DFT results

At the r2SCAN+rVV10 level, C15H10ClFO2S (No. 2) shows an E_f of -0.2 eV atom⁻¹. According to r2SCAN with HSE06 band edges, the Ca vacancy in CaMg(AsO4)F (No. 15) (in the growth that favours it most) has a defect formation enthalpy with the Fermi energy at midgap of 1.31 eV. At the r2SCAN level, LaRu2SiC (No. 63) shows a C_abs/V of a small sphere in water (400–700 nm) of 13 μm²/μm³ and a C_abs/V of a small sphere in water (700–1350 nm) of 6.2 μm²/μm³. At the r2SCANh level, TiGeO4 (No. 13) shows an E_f of -2.6 eV atom⁻¹. According to r2SCAN, Ba3Zr2O6 (I4/mmm) has a Vzz(Zr) of 8.20 ×10²¹ V/m², a Zr quadrupolar asymmetry parameter ηQ of 0.00, an absolute value of the nuclear quadrupole coupling constant of zirconium of 34.9 MHz and a highest nuclear quadrupole resonance frequency of zirconium of 10.5 MHz. At the r2SCAN level, YFeIrGe2 (No. 119) shows a density of electronic states at εF of 0.57 per eV per atom. At the LDA level, CoNi (Pmma) (at 20 GPa) shows a magnetization M of 1.1 μB/atom. When CoNi (alloy, Fm-3m) at ambient pressure is measured, the saturation moment per atom is 1.235 μB (magnetic induction). At the r2SCAN+rVV10 level, Fm-3m Al(100) on I-42d CdSnP2(110) (remark: this method failed a lab check: work of separation) shows a work of separation of 1.18 J/m2. At the r2SCAN+U and HSE06 level, Cr3W(PO4)6 (No. 1) (remark: signs depend on the cell's orientation) shows a piezoelectric coefficient e21 of 0.22 C/m², a piezoelectric coefficient e22 of 0.26 C/m², a piezoelectric coefficient e23 of 0.05 C/m², a piezoelectric coefficient e24 of -0.03 C/m², a piezoelectric coefficient e25 of 0.09 C/m² and a piezoelectric coefficient e26 of 0.07 C/m². According to r2SCAN, the (010) YScNi2Zn surface (No. 44) (10.4 Å film) has a work function φ of 3.8 eV. At the r2SCAN level, La3Zn2 (No. 123) shows an avg. Bader vol. (La) of 29.3 Å3 and an avg. Bader vol. (Zn) of 27.4 Å3. At the r2SCAN+rVV10 level, a neutral Ge vacancy in GeAs4Se8 (F-43m) shows a total magnetic moment change ΔM upon vacancy formation of 0.00 μB. At the r2SCAN level, Ba3Sn4Ge2 (C2/m) shows a barium 5d density of states at the Fermi energy per eV per barium atom of 0.030, a tin 5s density of states at the Fermi energy per eV per tin atom of 0.005, a tin 5p density of states at the Fermi energy per eV per tin atom of 0.019, a germanium 4s density of states at the Fermi energy per eV per germanium atom of 0.009 and a germanium 4p density of states at the Fermi energy per eV per germanium atom of 0.025. According to r2SCAN, YZnAl (No. 62) has an avg. Bader vol. (Y) of 16.9 Å3, an avg. Bader vol. (Zn) of 24.6 Å3 and an avg. Bader vol. (Al) of 19.8 Å3. At the r2SCAN level, YPt4Al3 (No. 166) shows a 11 component of the elastic stiffness tensor in Voigt notation of 279 GPa, a 12 component of the elastic stiffness tensor in Voigt notation of 124 GPa, a 13 component of the elastic stiffness tensor in Voigt notation of 104 GPa, a 33 component of the elastic stiffness tensor in Voigt notation of 167 GPa, a 44 component of the elastic stiffness tensor in Voigt notation of 70.6 GPa and a 14 component of the elastic stiffness tensor in Voigt notation of 0.6 GPa. At the r2SCAN+rVV10 level, CaMo6Te6 (No. 174) shows a bulk modulus of 47 GPa.